DFT results

| compound | symmetry | system | theory | remark | result | expt. |
|---|---|---|---|---|---|---|
| BaAg2Se2 | P-3m1 | - | r²SCAN+rVV10 | - | formation energy -1.03 eV per atom | - |
| cadmium(II) chloride | R-3m | biaxial ε_∥ = +2.4%, (0001) plane | HSE06@PBE | - | calculated smallest direct gap 4.669 eV | unstrained CdCl2 (R-3m): band gap 6.4 eV (single crystal, near-normal-incidence reflectance) |
| cubic aluminium phosphide | - | neutral Al on the P site (Al_P), in the phosphorus-rich limit, using a cell of 32 atoms | PET-OMat-S (machine-learned potential) | - | formation energy 5.38 eV | - |
| Al2 Ta1 | I4/mmm | - | rev-vdW-DF2 | - | density of states within about 0.2 eV of the Fermi level 0.680 states/eV per atom; mean Fermi velocity 5.185 10⁵ m/s | - |
| ZrSiTe | P-3m1 | - | rev-vdW-DF2 | - | density 5.92 g/cm³; states at Fermi level 0.26 per eV per atom | ZrSiTe (tetragonal, P4/nmm): density 6.309 g/cm³ (X-ray density from lattice parameters) |
| Na5 O44 W14 | P-1 | - | r²SCAN | the magnetic order is undecided | largest atomic moment 0.05 μB; magnetisation 0.01 T; size of the spin polarisation at Fermi level 84 % | - |
| lithium metagermanate | Cmc2_1 | - | HSE | - | calculated least direct gap 5.78 eV; density 3.50 g/cm³; energy above competing phases -37 meV/atom | optical gap 6.0 eV, density 3.53 g/cm³ (orthorhombic) |
| Ra2ZnF6 | Fm-3m | - | HSE | - | calculated band gap 7.39 eV | - |
| La1 N2 Pa1 Se1 | P2/m | - | r²SCAN+rVV10 | - | magnetic moment 0.00 μB per atom | - |
| Mg1 O4 Zn3 | P3m1 | (11-20) surface, film thickness 8.1 Å | PBE+D3(BJ) | - | surface electron affinity 3.88 eV | - |
| tantalum trioxide | Pm-3m | - | r²SCAN | - | largest atomic moment 0.35 μB; magnetisation 0.19 T; size of the spin polarisation at Fermi level 100 %; lead of parallel spins over the best other order 25 meV per magnetic atom | - |
| platinum ditelluride | - | atomically thin sheet | GGA-PBE | - | electron affinity 4.06 eV | - |
| YCuNi4 | Cmmm | - | MACE-MPA-0 (machine-learned potential) | - | shear modulus (Hill average) 67.87 GPa; Young's modulus (Hill average) 174.6 GPa; Poisson's ratio (Hill average) 0.286; longitudinal speed of sound in a polycrystal 5.420 km/s; transverse speed of sound in a polycrystal 2.968 km/s; elastic Debye temperature 409.7 K | - |
| Al1 H5 K2 Na1 | Amm2 | - | r²SCAN | - | volume 14.8 Å³ per atom | - |
| Mo4 N3 W1 | P-6m2 | - | r²SCAN | - | volume 11.5 Å³ per atom | - |
| zirconium silicon sulfide | P4/nmm | - | PET-OMAD-S (machine-learned potential) | - | volume 16.6 Å³ per atom | volume 16.86 Å³/atom (diffraction) |
| AlB2-type yttrium diboride | - | biaxial ε_∥ = -1.5%, (10-10) plane | r²SCAN | - | phonon-limited resistivity at 300 K 14.0 μΩ cm | unstrained YB2 (P6/mmm): resistivity 39 μΩ cm (300 K) |
| NiAs-type PtSn | P6_3/mmc | pressurized to 4 GPa | optB88-vdW | - | volume 20.8 Å³ per atom | PtSn (P63/mmc) at ambient pressure: volume 19.91 Å³/atom (diffraction) |
| B1 Be1 F1 O2 | Cc | - | GGA-PBE | - | formation energy -2.70 eV per atom | - |
| graphite (C) | P63/mmc | sheet, 4 layers | r²SCAN+rVV10 | - | cleavage energy 0.42 J/m² | - |
| Lu2 O4 Zn1 | Fd-3m | - | HSE | - | calculated least direct gap 4.15 eV; density 8.38 g/cm³ | - |
| As2 Gd1 Li4 | R-3m | - | r²SCAN+rVV10 | - | density 4.66 g/cm³; energy above competing phases 22 meV/atom; cohesive energy 3.37 eV/atom; states at Fermi level 0.18 per eV per atom | - |
| Ba2 Bi1 S4 Tl1 | Cmmm | - | r²SCAN+rVV10 | - | volume 29.8 Å³ per atom | - |
| Al2 B10 Li1 Mg2 | P6/mmm | - | r²SCAN | - | magnetic moment 0.00 μB per atom | - |
| Pd1 Rb2 S6 | P4_2/m | gap: HSE06, wavelength: 589, thickness: 500 | r²SCAN+rVV10 with independent particles and HSE06's gap | - | electronic permittivity by independent particles 5.47 | - |
| N3 Nb2 | Pnma | - | r²SCAN | - | density 7.57 g/cm³; energy above competing phases 13 meV/atom; cohesive energy 6.57 eV/atom; states at Fermi level 0.24 per eV per atom | - |
| Ga2 Ir3 Mn2 Os1 | P-4m2 | - | r²SCAN | - | density 15.35 g/cm³; energy above competing phases 36 meV/atom; cohesive energy 5.60 eV/atom; states at Fermi level 0.49 per eV per atom | - |
| V3HC2O2 | P-3m1 | - | GGA-PBE | - | bulk modulus 252 GPa | - |
| Bi1 Na1 Te4 Zn2 | P-3m1 | - | r²SCAN+rVV10 | - | formation energy -0.53 eV per atom | - |
| O6 W1 Zn3 | R3 | - | r²SCAN+U | - | density 7.36 g/cm³; energy above competing phases 58 meV/atom | - |
| TiMoCu2 | P-6m2 | - | EAM (force field) | doubtful: it relaxed to a cell whose proportions differ from the given one's by over 8%; without LO-TO splitting | highest zone-center phonon 258 cm⁻¹ | - |
| Ba1 O8 Sr2 V2 | R-3m | - | r²SCAN | - | calculated band gap 4.12 eV | - |